tetragonal CdTl$_{2}$GeTe$_{4}$ (No. 121) was studied in hybrid DFT (HSE06), where its computed energy gap equals 0.71 eV.
BeZnSeTe (R3m) was studied in hybrid DFT (HSE06), where its computed energy gap equals 2.52 eV.
Within DFT (PBEsol), zincblende InP (No. 216) (+2.4% uniaxial strain along [111]) is found to have a computed energy gap of 0.41 eV. Experimentally, unstrained InP (zincblende, F-43m) has a band gap of 1.42 eV (0 K).
Within DFT (r2SCAN), hexagonal CdAuCa (No. 189) is found to have a computed energy gap of 0.00 eV.
double perovskite RuLa$_{2}$LiO$_{6}$ was studied in DFT (PBE), where its computed energy gap equals 0.67 eV.
tetragonal GaAgGeSe$_{4}$ (No. 82) was studied in DD-r2SCANH with spin-orbit coupling, where its computed energy gap equals 2.45 eV. In experiments on Ag0.5Ga0.5Ge0.5Se2 (alloy, I-42d), the band gap is 1.86 eV.
Within DFT (PBE), tetragonal PtRhYSi$_{2}$ (No. 129) is found to have a computed energy gap of 0.00 eV.
Within hybrid DFT (HSE06), wurtzite ZnS is found to have a computed energy gap of 3.54 eV. Experiment gives it a band gap of 3.91 eV (2H, 2 K, gap at Gamma).
The (110) surface of tetragonal WSnO$_{4}$ (No. 109) (9.5 Å film) was studied in DFT (PBEsol) (remark: doubtful: the cell isn't fully relaxed), where its computed energy gap equals 1.82 eV. Experimentally, bulk WSnO4 (β, P213) has a band gap of 2.7 eV (approximate).
Within hybrid DFT (HSE06), cubic Zn$_{4}$SeS$_{3}$ (No. 215) is found to have a computed energy gap of 3.11 eV.
Within DD-r2SCANH, monoclinic AlPO$_{4}$ (No. 5) is found to have a computed energy gap of 11.55 eV. In the lab, AlPO4 (phase not stated) shows an optical gap of 8.1 eV.
Within PBE0@PBE, monoclinic Al$_{2}$Ga$_{2}$SbPAs$_{2}$ (No. 5) is found to have a computed energy gap of 2.08 eV.
Within DD-r2SCANH, α-quartz SiO$_{2}$ (No. 154) is found to have a computed energy gap of 10.52 eV. When it is measured, the band gap is 9.0 eV (quartz, approximate).
monoclinic SnPbI$_{4}$ (No. 11) was studied in HSE06+D3, where its computed energy gap equals 1.89 eV.
orthorhombic PdBaTe$_{2}$ (No. 63) was studied in hybrid DFT (HSE06), where its computed energy gap equals 0.17 eV.
2H-WTe$_{2}$ (No. 194) (-4.5% biaxial strain in the (0001) plane, other dimensions held) was studied in DFT (r2SCAN), where its computed energy gap equals 0.65 eV. In the lab, WTe2 (1T' monolayer, Pmn21) shows a band gap of 0.06 eV (monolayer, film, ARPES).